Simulation summary

PBEsol+DMFT at 600 K, paramagnetic gives YNiO3 [P21/c] (double counting: following, kelvin: 600) an Eg (DMFT, paramagnetic) of 0.9 eV, a maximum persistent local moment μ_loc (one Cartesian component, paramagnetic DMFT) of 1.6 μ_B and a largest unscreened (instantaneous) local moment along one axis within DMFT of 1.76 μ_B. PBEsol predicts that wurtzite AlN [P63mc] (at 8 GPa) has a lowest q = 0 optical phonon frequency ν_opt (minus sign if imaginary) of 235.4 cm-1. PBEsol gives Ga1 Sb1 (+1% equibiaxial strain in (110)) a polycrystalline transverse sound velocity of 2.345 km s⁻¹ and a θD from elastic constants of 252.2 K. In experiments on unstrained Ga1 Sb1 (F-43m), the transverse speed of sound is 2.52 km/s and the Debye temperature is 265 K. PBEsol gives CsI [Fm-3m] a Hill-averaged Poisson ratio of 0.308, an aggregate compressional wave velocity VP of 2.030 km s⁻¹, a polycrystalline transverse sound velocity of 1.069 km s⁻¹ and a θD from elastic constants of 93.27 K. Experiment gives CsI (CsCl structure, Pm-3m) a transverse speed of sound of 1.267 km/s (polycrystal, derived from elastic constants and density, VRH average) and a Debye temperature of 126.2 K (0 K, from elastic constants, low-temperature limit). Experiment gives CsI (CsCl type, Pm-3m) a Poisson's ratio of 0.26 and a longitudinal speed of sound of 2.225 km/s (286 K, Hill average of single-crystal elastic constants, ultrasonic pulse). PBEsol predicts that 2H-SiC [P6₃mc] has a K0 of 223 GPa. Experiment gives SiC (zinc-blende (B3, 3C), F-43m) a bulk modulus of 221 GPa (powder, 300 K, in situ synchrotron XRD). r2SCAN gives rhombohedral La1 O2 Tl1 [R3̄m] (remark: without LO-TO splitting) a highest optical phonon frequency at Γ of 415 cm-1. PBE+D3(BJ) gives a sheet of TiSSe [P3m1] (1 layer) a cleavage energy of 0.54 J/m2. G0W0@r2SCAN predicts that rhombohedral Br1 Ca2 N1 [R3̄m] has a minimum direct gap from r²SCAN-based G₀W₀ of 4.12 eV and an energy of the minimum direct gap above Eg in r²SCAN-based G₀W₀ of 0.00 eV. r2SCAN+rVV10 gives monoclinic Cr3 O12 Rb1 Tl2 [C2/m] an εs of 9.9. r2SCAN+rVV10 gives In(OH)3 [P31m] a computed minimum direct band gap of 3.68 eV. Experimentally, In(OH)3 (Im-3) has a band gap of 5.15 eV. r2SCAN predicts that AcAuSb [P63/mmc] has a ρ of 10.30 g/cm³, an E_coh of 4.25 eV atom⁻¹ and a D(EF) of 0.05 per eV per atom. r2SCAN predicts that tetragonal Ag3 La3 Pd2 Y4 [P4/mmm] has a ρ of 7.06 g/cm³ and an E_coh of 4.19 eV atom⁻¹.